compound	symmetry	case	expt.	theory	remark	result
TlCu₄Te₄	#12	-	-	r²SCAN+rVV10	-	magnetization M 0.00 μB/atom
alpha-Sn	#227	biaxially strained by -0.5% in the (001) plane	unstrained Sn (Fd-3m): volume 34.19 Å³/atom (diffraction)	GFN1-xTB (tight binding)	-	mean atomic volume 34.3 Å^3/atom
ScCr(BO₃)₂	#148	-	-	DFT (r2SCAN)	-	maximum local magnetic moment 2.46 μB; net magnetization 0.37 T; magnetic energy difference ΔE = E_other − EFM (lowest-energy other order) 0.0 meV per magnetic atom
Ba₅(AsO₄)₃Cl	#176	-	-	DFT (r2SCAN)	-	magnetization M 0.00 μB/atom
D022 TaAl3	I4/mmm	-	-	DFT (r2SCAN)	-	density of states within about 0.2 eV of the Fermi energy 0.134 states/eV per atom; Hill-averaged shear modulus GH 115.5 GPa; Young's modulus E in the Hill approximation 273.1 GPa; C11 269.4 GPa; C12 104.2 GPa; C13 59.80 GPa
gamma-CuI	F-43m	-	volume 29.08 Å³/atom (diffraction)	DFT (r2SCAN)	-	mean atomic volume 27.3 Å^3/atom
YSc₂In₂N₅(100)	#12	d_slab = 14.0 Å	-	HSEsol	-	conduction band minimum below the vacuum level 5.09 eV
rhombohedral KNbO3	R3m	-	-	PET-OMAD-S (machine-learned potential)	-	elastic Debye temperature θD 432.7 K
MgO	Fm-3m	+4.5% shear strain between [110] and [001]	unstrained MgO (rocksalt, Fm-3m): electron mobility 10 cm²/(V s) (300 K, Hall mobility)	PBEsol on HSE06 bands with spin–orbit coupling	-	directionally averaged electron mobility at 300 K 291.1 cm2/V·s
ZrO2	C2/m	-	-	optB88-vdW	doubtful	hole effective mass (harmonic mean over directions) 3.304 m₀
AuCu3-type YIn₃	#221	-	-	DFT-PBEsol	-	density of states within about 0.2 eV of the Fermi energy 0.443 states/eV per atom; average electron speed at the Fermi level 7.244 10⁵ m/s; orientationally averaged unscreened plasma frequency 6.446 eV; product of resistivity and electron mean free path, averaged over directions 10.77 10⁻¹⁶ Ω m²
BiInO₃	#62	-	-	DFT-PBE	-	formation energy per atom -1.33 eV per atom